Calculated properties

Sn2S3Se (space group P-1) (-1.2% biaxial strain in the (001) plane) was studied in r²SCAN+D3(BJ) (remark: doubtful), where its orientationally averaged effective hole mass (harmonic average) equals 1.879 m₀.
Within AM05, Ru$_2$FeNiAl$_4$ (space group P4mm, No. 99) is found to have a DOS within ~0.2 eV of E$_F$ of 0.718 states/eV per atom, a spin polarisation in the vicinity of the Fermi level of -29.46 % and a highest spin moment of any atom of 1.016 Bohr magnetons.
Within r²SCAN, Pr$_2$PdGa$_{12}$ (space group P4/nbm, No. 125) is found to have an average Bader volume of Pr of 21.7 Å³, an average Bader volume of Pd of 19.5 Å³ and an average Bader volume of Ga of 18.7 Å³.
Within r²SCAN, Ga2HfF6 (space group P42/mnm) is found to have a minimum hafnium–fluorine bond distance d$_{min}$ of 1.99 Å and a minimum gallium–fluorine bond distance d$_{min}$ of 2.27 Å.
Within a Pourbaix diagram (r²SCAN, with tabulated energies of ions and oxides), PtAu$_2$Al$_6$ (space group Immm, No. 71) (pH: 7) is found to have a Pourbaix decomposition energy at pH 7 and 1.23 V of 4.95 eV/atom and a dissolved plus gaseous atom fraction on an O- and H-free basis (pH = 7, E = 1.23 V) of 0.00 %.
Tl2Y2Te3Se (space group P3m1) was studied in r²SCAN+rVV10, where its E$_{hull}$ equals 15 meV/atom, its cohesive energy per atom equals 4.27 eV/atom, its ρ equals 6.66 g/cc and its formation enthalpy with spin-orbit coupling equals -1.280 eV/atom.
Experimentally, BaCu2SiSe4 (trigonal) has a density of 5.281 g/cm³ (single crystal, calculated from X-ray cell). Within r²SCAN+rVV10, BaCu$_2$SiSe$_4$ (space group I222, No. 23) is found to have an E$_{hull}$ of 52 meV/atom, a cohesive energy per atom of 4.14 eV/atom and a ρ of 5.09 g/cc.
Within HSE06, V4Rh (space group C2/m) is found to have a lowest optical phonon frequency at Γ (imaginary shown as negative) of 151.3 cm-1.
Sb$_2$Se$_2$Te (space group R$\bar{3}$m, No. 166) was studied in mBJ, where its theoretical maximum gap around the Fermi energy equals 0.753 eV and its theoretical HOMO-LUMO gap equals 0.753 eV.
ordered YPt$_2$Ge$_{0.5}$Si$_{1.5}$ (space group P$\bar{4}$m2, No. 115) was studied in r²SCAN, where its spectral width of the hyperbolic regime equals 0.00 eV and its average imaginary part of the interband relative permittivity (800–2500 nm) equals 25.
In the lab, unstrained WO3 (P21/c) shows an electron mass of 0.9 m_e (298 K, approximate value). α-WO$_3$ (space group P4/nmm, No. 129) (+6.75% shear, axes [100] and [001]) was studied in LDA (remark: doubtful), where its conduction-band effective mass equals 0.22 m₀.
a film of hexagonal InGaO$_3$(11$\bar{2}$0) on tetragonal Cu$_2$ZnGeTe$_4$(100) was studied in r²SCAN+rVV10 with HSE06 band edges, where its hole barrier from InGaO$_3$ into Cu$_2$ZnGeTe$_4$ equals -2.75 eV and its electron barrier from Cu$_2$ZnGeTe$_4$ into InGaO$_3$ equals 0.16 eV.
Within r²SCAN, the Mössbauer signal from 237Np nuclei in NaNpO$_3$ (space group Cc, No. 9) is found to have a chemical isomer shift of neptunium with respect to NpAl$_2$ of -35 mm/s.
Within r²SCAN+U, graftonite-type Mn3(PO4)2 (space group P21/c) is found to have a Pugh's ductility index (B/G) of 2.20, a v$_l$ of 5.96 km/s, a speed of sound (transverse waves) of 3.17 km/s, a mean sound velocity v$_m$ of 3.54 km/s, a Debye temperature T$_D$ of 460 K and a minimal lattice thermal conductivity (k$_{min}$) of 1.3 W/(m K).
Within r²SCAN+rVV10, Zn$_3$CoTe$_4$ (space group P$\bar{4}$m2, No. 115) is found to have an average volume per atom of 28 Å³/atom.
Within r²SCAN+U+rVV10, RbTlCo$_2$Br$_8$ (space group P$\bar{1}$, No. 2) is found to have an abs(m$_{spin}$) on Co (SOC) of 2.77 Bohr magnetons and an abs(m$_{spin}$) on Br (SOC) of 0.15 Bohr magnetons.